DFT results

Compound, Symmetry, Case, Method, Compression modulus [GPa], measured
rock-salt CaTe, -, "(111) biaxial strain, ε = -1%", DFT-PBEsol, 43, CaTe (Fm-3m): bulk modulus 41.8 GPa (high-pressure X-ray diffraction)
La1 Pd1 Sn1, No. 44, -, DFT-r2SCAN, 78, -
B1 Li1 O2, No. 21, -, DFT-r2SCAN, 186, -
Cr3Si-type Ti₃Hg, -, -, PET-OMAD-S (machine-learned potential), 124, -
ordered Mg₀.₅Zn₀.₅Se, No. 156, -, DFT-PBEsol, 55, -
Rh3 Sb1, No. 221, -, DFT-r2SCAN, 227, -
cubic YSn₃, -, -, PET-OMAD-S (machine-learned potential), 60, -
Li1 N2 P1, No. 122, -, DFT-PBE, 135, -
B2 Co3 Y1, No. 191, -, DFT-PBEsol, 225, -
Ir3 Si1, No. 221, -, DFT-PBEsol, 330, -
rock-salt MgSe, -, -, DFT-r2SCAN, 67, "bulk modulus 62.8 GPa (powder, energy-dispersive X-ray diffraction under pressure)"
Na2VIO7, P-1, -, r2SCAN+U, 43, -
ordered Ga₀.₅Al₀.₅P₀.₂₅As₀.₇₅, No. 38, -, DFT-PBEsol, 74, -
rock-salt YS, Fm-3m, -, DFT-PBE, 97, "bulk modulus 96.95 GPa (single crystal, from ultrasonic single-crystal elastic constants)"
ordered W₀.₅Mo₀.₅Si₂, No. 65, -, PET-MAD-S 1.6 (machine-learned potential), 197, -
C1 Mo2 Si1, No. 187, -, DFT-PBEsol, 275, -
F6 Ni1 Zr1, No. 148, -, DFT-r2SCAN, 14, -
Ba2 O6 Pd1 U1, No. 12, -, r2SCAN+rVV10, 98, -
Cu3 Ni1, No. 221, -, DFT-r2SCAN, 179, -
P3 Sc1 Zr2, No. 164, -, DFT-r2SCAN, 128, -
Ta2RuCu, I4/mmm, -, PET-OMAD-S (machine-learned potential), 216, -
C1 Hf1 Mo1, No. 156, -, DFT-PBEsol, 222, -
sulvanite-type Cu₃TaTe₄, -, -, DFT-PBEsol, 36, -
B4 Cu1 Li4, No. 164, -, DFT-PBE, 45, -